{"formula": "BaCrNiAs₂", "sg": "I4̄m2, tetragonal", "case": "(100) in-plane biaxial strain of +3.6%, no out-of-plane cell relaxation", "xc": "GGA-PBEsol", "magnetization M [μB per atom]": 0.4}
{"formula": "Zr₂Mo₄In₃C₃", "sg": "C2/c, monoclinic", "xc": "r2SCAN meta-GGA", "atomic volume [Å³/atom]": 16}
{"formula": "Hf₅Sn₃", "sg": "P6₃/mcm, hexagonal", "xc": "r2SCAN meta-GGA", "ρλ product along the least favorable axis [×10⁻¹⁶ Ω m²]": 36.5}
{"formula": "CuAu-type In₀.₅Ga₀.₅As", "case": "Si replacing Ga next to a H interstitial defect (Si_Ga–Hᵢ), chemically ordered alloy", "xc": "HSE06 hybrid DFT", "magnetic moment (q = 0) [μ_B]": 0}
{"formula": "BiSb₂As", "sg": "R3m, rhombohedral", "xc": "r2SCAN+rVV10", "bare conduction-electron plasma energy Ep [eV]": 2.28, "lowest principal unscreened plasma frequency [eV]": 1.93, "energy of the lowest plasmon mode [eV]": 15.39, "solar absorptance of an opaque sample [%]": 44, "fraction of daylight transmitted by a 10-nm-thick film [%]": 11, "width of the hyperbolic region [eV]": 0.00}
{"formula": "HoPt", "sg": "Pnma, orthorhombic", "xc": "r2SCAN meta-GGA", "volume-normalized absorption cross section of a small nanosphere in water (400–700 nm) [μm²/μm³]": 16, "volume-normalized absorption cross section of a small nanosphere in water (700–1350 nm) [μm²/μm³]": 6.5}
{"formula": "ordered Sc₀.₂₅Al₀.₇₅N", "sg": "Cm, monoclinic", "xc": "r2SCAN meta-GGA", "per-axis u_rms of N at T = 0 K [pm]": 5.0, "per-axis u_rms of N at room temperature [pm]": 6.5, "per-axis u_rms of Al at T = 0 K [pm]": 4.3, "per-axis u_rms of Al at room temperature [pm]": 6.1, "per-axis u_rms of Sc at T = 0 K [pm]": 3.9, "per-axis u_rms of Sc at room temperature [pm]": 6.2}
{"formula": "BaGa₂AlGe", "sg": "Imm2, orthorhombic", "xc": "r2SCAN meta-GGA", "L*": 82, "colour parameter a*": 0.00, "CIELAB yellow-blue coordinate b*": -1, "CIELAB chroma C*": 1}
{"formula": "BiGaTe2", "sg": "R-3m", "xc": "r2SCAN+rVV10", "splitting of the top two valence bands [eV]": 1.16}
{"formula": "Mn₃IrC", "sg": "Pm3̄m, cubic", "xc": "r2SCAN meta-GGA", "bulk modulus [GPa]": 165}
{"formula": "LaCuOSe(101) [P4/nmm] with a Pd₄S(100) [P4̄2₁c] overlayer", "xc": "r2SCAN+rVV10", "shortest film–substrate distance [angstrom]": 2.07, "interface dipole potential [eV]": 0.69}
{"formula": "ScTiCu₄ZnAl", "sg": "P4/mmm, tetragonal", "xc": "r2SCAN meta-GGA", "Drude plasma energy ħΩ_p [eV]": 4.15, "r.m.s. Fermi speed [×10⁵ m/s]": 5.19, "ρ·λ [×10⁻¹⁶ Ω m²]": 15.6, "ωp,min [eV]": 4.10, "plasma frequency along the direction where it is highest [eV]": 4.24, "ρλ product along the best axis [×10⁻¹⁶ Ω m²]": 15.6}
{"formula": "Sr₂Ti₂Sb₂OF₂", "sg": "I4/mmm, tetragonal", "xc": "r2SCAN meta-GGA", "absolute value of eQV_zz/h at the titanium nucleus [MHz]": 37.6, "highest pure quadrupole resonance frequency of titanium [MHz]": 8.06, "electric field gradient Vzz at Sb [×10²¹ V/m²]": -6.99, "asymmetry parameter η of the Sb EFG tensor": 0.38, "absolute value of eQV_zz/h at the antimony nucleus [MHz]": 91.8, "highest pure quadrupole resonance frequency of antimony [MHz]": 26.8}
{"formula": "Fr₂LiBr₃", "sg": "Cmcm, orthorhombic", "xc": "r2SCAN+rVV10 shifted to the HSE06 gap", "refractive index along the a axis at 589 nm": 1.76, "refractive index at 589 nm for light polarized along b": 1.76, "refractive index for 589 nm light polarised parallel to the c-axis": 1.75}
{"formula": "Tl2Cd2TeO6", "sg": "C2/m", "xc": "r2SCAN meta-GGA", "Pugh's ductility index (B/G)": 2.97, "longitudinal sound velocity vL [km s⁻¹]": 3.75, "transverse acoustic velocity [km s⁻¹]": 1.81, "Debye-averaged speed of sound [km s⁻¹]": 2.03, "Debye characteristic temperature [K]": 237, "minimum phonon thermal conductivity [W m-1 K-1]": 0.63}
{"formula": "Ca₂NiAl₃", "sg": "P6₃/mmc, hexagonal", "xc": "r2SCAN meta-GGA", "formation enthalpy [eV/atom]": -0.4}
{"formula": "RbKPaBr₆", "sg": "P3̄1c, trigonal", "xc": "r2SCAN+rVV10", "absolute value of eQV_zz/h at the potassium nucleus [MHz]": 0.967, "highest pure quadrupole resonance frequency of potassium [MHz]": 0.484, "electric field gradient Vzz at Br [×10²¹ V/m²]": 7.90, "asymmetry parameter η of the Br EFG tensor": 0.39, "absolute value of eQV_zz/h at the bromine nucleus [MHz]": 59.0, "highest pure quadrupole resonance frequency of bromine [MHz]": 30.2}
{"formula": "CoSn4Bi", "sg": "C2/c", "case": "119Sn Mössbauer spectrum", "xc": "r2SCAN meta-GGA", "average isomer shift relative to CaSnO₃ or SnO₂ [mm/s]": 2.59}
{"formula": "Ag₅Te₄", "sg": "I4/m, tetragonal", "xc": "r2SCAN meta-GGA", "width of the hyperbolic region [eV]": 0.00, "absorptive part ε2 of the interband dielectric function averaged from 800 to 2500 nm": 24}
{"formula": "Ni₅In₂Bi", "sg": "I4/mmm, tetragonal", "xc": "HSE06 hybrid DFT", "computed Eg [eV]": 0.0}
{"formula": "InAs/In₀.₆₈₇₅Ga₀.₃₁₂₅As₀.₆₈₇₅Sb₀.₃₁₂₅ heterostructure, strained to InAs (001)", "xc": "HSE06+SOC", "CBO (In₀.₆₈₇₅Ga₀.₃₁₂₅As₀.₆₈₇₅Sb₀.₃₁₂₅ − InAs) [eV]": 0.165, "VBO (InAs − In₀.₆₈₇₅Ga₀.₃₁₂₅As₀.₆₈₇₅Sb₀.₃₁₂₅) [eV]": -0.285, "computed Eg(InAs) [eV]": 0.300, "computed Eg(In₀.₆₈₇₅Ga₀.₃₁₂₅As₀.₆₈₇₅Sb₀.₃₁₂₅) [eV]": 0.180}
{"formula": "K2AgCu2Cl6", "sg": "C2/m", "xc": "r2SCAN+U+rVV10", "Cu–Cl nearest-neighbor distance [angstrom]": 2.19, "Ag–Cl nearest-neighbor distance [angstrom]": 2.51, "K–Cl nearest-neighbor distance [angstrom]": 3.11}
{"formula": "Nb2Mn2FeSi", "sg": "Cmcm", "xc": "r2SCAN meta-GGA", "average energy of a set of vacancies [eV]": 2.71}
{"formula": "1T-HfSe₂", "case": "sheared by +1.8% between the [11̄00] and [112̄0] axes", "xc": "LDA+SOC", "remark": "doubtful: the gap is so narrow that the bands may be crossed or inverted", "computed Eg [eV]": 0.1, "measured": "unstrained HfSe2 (P-3m1): band gap 1.24 eV (300 K, transmittance and thermoreflectance)"}
{"formula": "ZrTaMn₂", "sg": "P4/mmm, tetragonal", "xc": "r2SCAN meta-GGA", "imaginary part of the interband dielectric function at 3 eV": 25, "imaginary part of the interband dielectric function at 5 eV": 12}
{"formula": "Mg2CdZnS4", "sg": "R3m", "xc": "r2SCAN+SOC", "computed Eg [eV]": 1.5}
{"formula": "CdP₄", "sg": "P2₁/c, monoclinic", "xc": "AM05", "formation enthalpy [eV/atom]": -0.1}
{"formula": "Y₃Cu₈In", "sg": "R3m, rhombohedral", "xc": "r2SCAN meta-GGA", "Drude plasma energy ħΩ_p [eV]": 2.67, "r.m.s. Fermi speed [×10⁵ m/s]": 3.11, "ρ·λ [×10⁻¹⁶ Ω m²]": 22.6, "ωp,min [eV]": 2.38, "plasma frequency along the direction where it is highest [eV]": 2.80, "ρλ product along the best axis [×10⁻¹⁶ Ω m²]": 20.3}
{"formula": "Gd₄Zr₃O₁₂", "sg": "P1̄, triclinic", "xc": "r2SCAN meta-GGA", "Zr–O nearest-neighbor distance [angstrom]": 2.07, "Gd–O nearest-neighbor distance [angstrom]": 2.22}
{"formula": "amorphous Si66Ta34 oxide", "xc": "a learned potential", "mass per unit volume [g cm⁻³]": 3.837, "number density [atoms/nm³]": 63.795, "average cation coordination number": 4.405}
{"formula": "Rb2SnO3", "sg": "Cmcm", "xc": "r2SCAN meta-GGA", "hole effective mass along the c axis [m_0]": 2.8, "mh* (∥ b) [m_0]": 3.1}
{"formula": "CaGa₂Se₄", "sg": "I422, tetragonal", "case": "Se interstitial (Seᵢ)", "xc": "r2SCAN+rVV10 with HSE06 band edges", "E_ZPL (electron capture, initial charge +2) [eV]": 1.34, "relaxation energy E_rel (electron capture, initial charge +2) [eV]": 0.86, "mean phonon energy of the q → q − 1 electron-capture transition with q = +2 [meV]": 12, "Huang–Rhys factor S (lower bound, electron capture, q = +2)": 74.4, "classical ΔEb for nonradiative electron capture at charge +2 [eV]": 0.07}